DFT results

Formula  Space group  Functional  Atomic volume [Å^3/atom]  lab value
InBr  Fm-3m  optB86b-vdW  35.5  InBr (Cmcm): volume = 32.67 Å³/atom (diffraction)